First-principles data

r2SCAN+rVV10 predicts that Cu₂NaRbO₄ in P2₁/m, #11 has a ρ_calc of 3.99 g/cc, an energy relative to competing phases of 22 meV atom⁻¹ and a cohesive energy of 3.85 eV/atom.
r2SCAN+rVV10 gives ThRu2 in Fd-3m (remark: the magnetic order is undecided) a maximum atomic magnetic moment μ_max of 0.21 μB, a volume magnetization μ0M of 0.08 T, an abs(P(EF)) of 50 % and an energetic preference for ferromagnetism over the lowest-lying alternative ordering of 2 meV per magnetic atom.
r²SCAN gives VCrB4 in Immm a ρ_calc of 5.14 g/cc, an energy relative to competing phases of 18 meV atom⁻¹, a cohesive energy of 6.03 eV/atom and an electronic density of states at the Fermi level N(EF) of 0.40 per eV per atom.
PET-OMat-S+D3(BJ) (machine-learned potential) gives a nanosheet of CdI2-type SnSe₂ (4 layers) a cleaving energy of 0.40 J/m².
r2SCAN+rVV10 gives Si₁₆Sb₈As₃₀Te₉ in P3̄, #147 a ρ_calc of 4.78 g/cc and an energy relative to competing phases of 38 meV atom⁻¹.
r²SCAN predicts that SnInIr in P4/nmm, #129 has a total magnetic moment per atom of 0.00 μB per atom.
r2SCAN+rVV10 predicts that CsCe2As3 in P-3m1 has a ρ_calc of 5.66 g/cc and a cohesive energy of 4.31 eV/atom.
r²SCAN gives CoYbH₃ in Pm3̄m, #221 an enthalpy of formation of -0.53 eV/atom.
r²SCAN gives Rh₃Y₂Ge₅ in Ibam, #72 (remark: the magnetic order is undecided) a maximum atomic magnetic moment μ_max of 0.11 μB, a volume magnetization μ0M of 0.01 T, an abs(P(EF)) of 9 % and an energetic preference for ferromagnetism over the lowest-lying alternative ordering of 0.0 meV per magnetic atom.
r²SCAN gives KNaO in P4/nmm a ρ_calc of 2.68 g/cc and an energy relative to competing phases of 2 meV atom⁻¹.
r2SCAN+D4 gives SiI2 in P-3m1 an electron effective mass for density of states calculations of 0.45 m_e, a minimum interband spacing to the next-higher band over near-edge electron states of 0.36 eV, an effective electron mass mn* in the direction of lowest mass of 0.25 m_e, a largest principal value of the conduction-band effective mass tensor of 1.84 m_e, an energy separation to the next conduction band at the CBM of 0.42 eV and a hole density-of-states effective mass of 5.13 m_e.
VASP (PBEsol), unrelaxed predicts that 2 nm of TiN with Σ5(210) boundaries lined with Sc and C has a log10 lifetime (h) of 0.070, a dissolution energy of Cu of 0.446 eV, an Em(Cu) of 1.03 eV and a GB energy of 2.38 J/m².
PBEsol gives YScAlN3 in P3m1 (remark: doubtful: the gap is so narrow that the bands may be inverted) an electron effective mass m* of 0.27 m_e.
HSE06 gives scheelite-type WBaO₄ in I4₁/a, #88 a calculated smallest direct band-gap energy Eg,dir of 6.39 eV and a calculated electronic band gap Eg with SOC included of 6.29 eV.
PBEsol gives Ag in Fm-3m (remark: doubtful) a Debye temperature ΘD from the average sound velocity of 238.8 K. Measurements on it find a Debye temperature of 215 K (fcc, 298 K).
PBEsol+U+V predicts that MoLiO₂ in R3̄m, #166 (element: Mo) has a mean U_LR of 4.23 eV, a mean extended Hubbard parameter V for metal–ligand pairs (linear response) of 0.81 eV and a PBEsol+U+V d-orbital weight at the VBM of 62 %.
HSEsol predicts that Cd₄GeS₆ in Cc, #9 has an enthalpy of formation of -0.66 eV/atom.
r²SCAN predicts that SnLi₄S₄ in I4̄, #82 has a ρ_calc of 2.38 g/cc, an energy relative to competing phases of 44 meV atom⁻¹ and a cohesive energy of 3.54 eV/atom. In experiments on SnLi4S4 (orthorhombic, Pnma), the density is 2.6 g/cm³ (100 K, X-ray density).
HSE06 predicts that In₂TlBr₃ in Cmcm, #63 has a calculated smallest direct band-gap energy Eg,dir of 1.99 eV.
r²SCAN predicts that MnRh2Bi in Fm-3m has an atomic volume of 16.6 Å³/atom.
an independent-particle absorption spectrum (r2SCAN, shifted to HSE06's gap) predicts that MgTe₂O₅ in Pbcn, #60 has a birefringence value (Δn) at λ = 589 nm of 0.092, an index of refraction n for 589 nm light of 2.12 and a calculated absorption onset relative to the band gap of 0.49 eV.
r²SCAN gives VTaSi in Pnma, #62 a ρ_calc of 9.94 g/cc, a cohesive energy of 6.45 eV/atom and an electronic density of states at the Fermi level N(EF) of 0.36 per eV per atom.
PET-MAD-S 1.6 (machine-learned potential) predicts that CdTe has a lattice thermal conductivity at 300 K, averaged over x, y and z of 5.807 W/mK and a lattice thermal conductivity (κxx + κyy + κzz)/3 at 300 K with one isotope per element of 5.930 W/mK. As measured, it has a thermal conductivity of 7.5 W/(m K) (300 K).
a learned potential, quasi-harmonic to first order, on a structure that the potential relaxed and DFT didn't predicts that ZnGeAs₂ in I4̄2d, #122 has a linear thermal expansion coefficient αc at 300 K calculated with a machine learning interatomic potential of 4.8 ppm/°C.